When KAcHfO4 [I4mm] is calculated with HSE06, the calculated energy gap is 5.3 eV.

When AgF6GeK [P312] is calculated with HSE06 with spin-orbit coupling, the calculated energy gap is 4.8 eV.

We ran HSE12s on the (11-20) surface of Fe2PtNi [R-3m] (7.8 Å film) and found that its calculated energy gap is 0.0 eV.

When F6Fr2GdK [P-1] is calculated with HSE06, the calculated energy gap is 7.9 eV.

We ran HSE06 on ordered In0.5Al0.5Bi [Pmn21] and found that its calculated energy gap is 0.0 eV.

We ran HSE06 on C7H7BrSe [Pna21] and found that its calculated energy gap is 4.0 eV.

When Ca2S3Sn [Immm] is calculated with DD-r²SCANH (remark: doubtful: the cell's symmetry or starting geometry may have kept it from a lower structure), the calculated energy gap is 2.0 eV.

We ran HSE06 on CuGaO4Rh [P4122] and found that its calculated energy gap is 1.7 eV.

We ran HSE06 on ordered ScMg0.5Zn0.5 [P4/mmm] and found that its calculated energy gap is 0.0 eV.

We ran HSE06 on C22H34Al2N2 [P-1] and found that its calculated energy gap is 3.6 eV.

When CsHgScSe3 [P3m1] is calculated with HSEsol, the calculated energy gap is 1.8 eV.

When CsDyTe3Zn [Cmcm] is calculated with r²SCAN+D3 (remark: 4f levels left out), the calculated energy gap is 1.7 eV. In experiments on CsDyTe3Zn (Cmcm), the band gap is 2.12 eV (orthorhombic, approximate).

When C10F8 [P21/c] (at 0.5 GPa) is calculated with LDA, the calculated energy gap is 2.9 eV.

We ran HSE06 on KCr5S8 [C2/m] and found that its calculated energy gap is 1.9 eV.

When CuPt2NiAl4 [Pmmm] is calculated with r2SCAN, the calculated energy gap is 0.0 eV.

When RbCsMgBr4 [I4mm] is calculated with HSE06, the calculated energy gap is 4.9 eV.

When aluminium arsenate [I-4] is calculated with DD-r²SCANH, the calculated energy gap is 9.4 eV.

We ran rVV10 on the (110) surface of TaRu3Al2 [P4/mmm] (8.7 Å film) and found that its calculated energy gap is 0.0 eV.

When Ga2RaTe4 [I422] is calculated with HSE06, the calculated energy gap is 1.3 eV.

We ran HSEsol on IrPtSi2 [Pmc21] (3 + 3 superlattice) and found that its calculated energy gap is 0.0 eV.

When Hf3O8Sn [P-4m2] is calculated with HSE06, the calculated energy gap is 4.2 eV.

We ran r2SCAN on orthorhombic silicon disulfide and found that its calculated energy gap is 3.3 eV.

We ran evGW0@r²SCAN on HfO6SiSn2 [R3] (biaxial ε_∥ = -3%, (0001) plane) and found that its calculated energy gap is 3.1 eV.

When barium disulfide [C2/c] is calculated with HSE06, the calculated energy gap is 2.7 eV. When BaS2 (C2/c) is measured, the band gap is 2.72 eV (nanostructure, diffuse reflectance).